Calculated properties

Q: What does r²SCAN give for Co2Si-type dinickel germanide(101) surface (terminated by Ge over Ni and 2 Ni)?
A: The work function is 4.84 eV.

Q: What does r2SCAN+rVV10 give for titanium nitride (001) on a ζ-Fe2N-structured ditungsten carbide (111) substrate?
A: The work of separation is 2.85 J/m², the work of adhesion (at most twice the metal's surface energy) is 2.85 J/m², the contact angle is 53 degrees and the spacing is 1.75 Å.

Task: estimate the r2SCAN+U result for the (11-2) surface of Na3CoO3 (space group P-1) (ending in Na over O).
Answer: filled surface states above valence top 0.34 eV and tensile surface stress averaged over directions 0.3 N/m

Q: What does DFT-LDA give for Mg2SrS3 (space group P-3m1, No. 164)?
A: The bulk modulus is 73 GPa.

Q: What does r²SCAN give for Ce2AgP2N (space group C2/m, No. 12)?
A: The field gradient Vzz (Ag) is 19.5 ×10²¹ V/m², the field gradient's asymmetry (Ag) is 0.31, the field gradient Vzz (N) is 0.47 ×10²¹ V/m², the field gradient's asymmetry (N) is 0.23, the quadrupole coupling size (N) is 0.234 MHz and the highest NQR line (N) is 0.189 MHz.

Task: estimate the DFT-LDA result for CdSnTe2 (space group R-3m).
Answer: volume 28.4 Å³ per atom

Q: What does HSE give for K2GaAlF6 (space group R-3, No. 148)?
A: The theoretical least direct gap is 5.74 eV and the theoretical band gap with spin-orbit coupling is 5.61 eV.

Q: What does GGA-PBEsol give for Y4N2O3 (space group C2/m, No. 12)?
A: The lowest optical phonon at the zone centre (negative if imaginary) is 96.66 cm⁻¹, the mean electronic relative permittivity is 5.436 and the long-wavelength refractive index (mean over directions) is 2.332.

Task: estimate the r2SCAN+U result for Y24Cu7VO48 (space group P1, No. 1).
Answer: bulk modulus 149 GPa

Task: estimate the r2SCAN+rVV10 result for cubic beryllium selenide (110) on top of tetragonal tin monoxide (001), coincidence cell 2.
Answer: work of separation 0.359 J/m², shortest distance across 2.56 Å and interface dipole 0.938 eV

Task: estimate the HSE06 + spin-orbit coupling result for electrons in Ba8Bi4O17 (space group P1).
Answer: Seebeck coefficient at 900 K (doping 1e+18 per cm³) -615 μV/K, Seebeck coefficient at 900 K (doping 1e+19 per cm³) -417 μV/K, Seebeck coefficient at 900 K (doping 1e+20 per cm³) -222 μV/K and Seebeck coefficient at 900 K (doping 1e+21 per cm³) -36 μV/K

Task: estimate the BLYP result for CaCd5As4 (space group P-3m1, No. 164).
Answer: volume 25.6 Å³ per atom

Task: estimate the r²SCAN result for Au2SnSb (space group P4/mmm, No. 123).
Answer: states at the Fermi level per eV per atom of its element (Au 5d) 0.11, states at the Fermi level per eV per atom of its element (Sn 5s) 0.061, states at the Fermi level per eV per atom of its element (Sn 5p) 0.62, states at the Fermi level per eV per atom of its element (Sb 5s) 0.044 and states at the Fermi level per eV per atom of its element (Sb 5p) 0.59

Task: estimate the r2SCAN+rVV10 result for C12H8Cl2O9Pb2S2 (space group P-1, No. 2).
Answer: energy above hull 245 meV/atom, cohesive energy 4.92 eV/atom, density 3.29 g/cm³ and formation energy with spin-orbit coupling -0.568 eV/atom

Q: What does r2SCAN+rVV10 give for Fm-3m BaO(100) on Pnma GeSe(100)?
A: The work of separation is 0.626 J/m², the shortest distance across is 1.79 Å and the interface dipole is -1.72 eV.

As measured, SrGa2O4 (P21/c) has a static permittivity of 9.2 (ceramic, microwave frequency, sintered at 1275 C).
Q: What does r²SCAN give for strontium gallate (SrGa2O4) (space group P2_1/c, No. 14)?
A: The static dielectric constant is 9.9.

Q: What does r²SCAN give for Ag3Ga (space group Pm-3m, No. 221)?
A: The volume is 16.9 Å³ per atom.

Q: What does r²SCAN give for CuAl2Se4 (space group P-42m, No. 111)?
A: The volume is 23.4 Å³ per atom.

Task: estimate the HSE result for Ho on Mg's site in MgBe2S3 (space group Cc) (remark: further charges may be stable; 4f levels left out).
Answer: transition level above valence band (+1/0) 3.64 eV, transition level below conduction band (+1/0) 0.47 eV, transition level above valence band (0/-1) 4.02 eV and transition level below conduction band (0/-1) 0.09 eV

Task: estimate the r²SCAN result for LaAu2Si2 (space group I4/mmm, No. 139).
Answer: density of states within about 0.2 eV of the Fermi level 0.264 states/eV per atom

Task: estimate the rev-vdW-DF2 result for Sr2CN2H2 (space group P-3m1).
Answer: hole mass (harmonic mean over directions) 1.334 m_e

Task: estimate the r2SCAN+rVV10 result for Y4SiSbSe2 (space group P2/m, No. 10).
Answer: elastic constant (C44) 60.5 GPa, elastic constant (C55) 59.5 GPa, elastic constant (C66) 49.6 GPa, elastic constant (C15) -18.6 GPa, elastic constant (C25) 17.3 GPa and elastic constant (C35) 1.6 GPa

In the lab, LaFeO3 (Pnma) at ambient pressure shows an ordered moment of 4.4 μB (for Fe, 110 K, neutron powder diffraction).
Q: What does HISS give for rhombohedral lanthanum orthoferrite (at 7.5 GPa)?
A: The largest spin moment on one atom is 4.221 μB.

Task: estimate the HSE result for GdIrBr6 (space group C2, No. 5).
Answer: theoretical least direct gap 3.19 eV and theoretical band gap with spin-orbit coupling 2.95 eV

Q: What does r2SCAN shifted to the HSE06 gap give for NaCu2(SeO4)2(OH)2 (space group C2/m)?
A: The refractive index at long wavelengths is 2.00, the electronic permittivity is 4.01, the refractive index at 589 nm is 2.35, the birefringence at long wavelengths is 0.348, the birefringence at 589 nm is 0.882 and the onset of direct absorption at 1 per μm is 2.17 eV.

Task: estimate the r2SCAN+rVV10 result for Hg3CdSe4 (space group Pmn2_1, No. 31).
Answer: density 7.40 g/cm³, energy above competing phases 25 meV/atom and cohesive energy 2.14 eV/atom

When Ti2Ni (Fd-3m) is measured, the volume is 15.11 Å³/atom (diffraction).
Task: estimate the MACE-MPA-0 (machine-learned potential) result for Ti2Ni (space group I4/mmm, No. 139).
Answer: volume 14.8 Å³ per atom

Q: What does r2SCAN+rVV10 give for aluminum monoselenide (AlSe) (space group C2/m, No. 12)?
A: The formation energy is -0.80 eV per atom.

Task: estimate the r2SCAN+rVV10 result for Ge2Se3 (space group R-3m, No. 166).
Answer: highest phonon frequency 263 cm-1, mean phonon frequency 133 cm-1, Debye temperature of the mean phonon frequency 255 K, widest phonon gap 11 cm-1, zero point energy 24.7 meV/atom and isochoric specific heat at 298 K 0.314 J/(g K)

Task: estimate the r²SCAN result for Pd3In2 (space group P6_3/mmc, No. 194).
Answer: unscreened plasma energy of free electrons 3.38 eV, least unscreened plasma energy over polarisations 3.04 eV, lowest plasmon 10.49 eV, plasmonic quality −ε1/ε2 at 633 nm 0.58, sunlight absorbed by an opaque piece 34 % and daylight through a 10 nm film 24 %

Task: estimate the r²SCAN result for lanthanum indate (LaInO3) (space group P2_1/m, No. 11) (at 600 K).
Answer: cubic forces at classical thermal displacements percent of harmonic 24, four phonon percent of heat carrying phonons scattering 9 and tunnelling percent of conductivity 14

Q: What does r²SCAN give for Li2RhO2F (space group P-3m1, No. 164)?
A: The mean electron effective mass is 1.38 electron masses.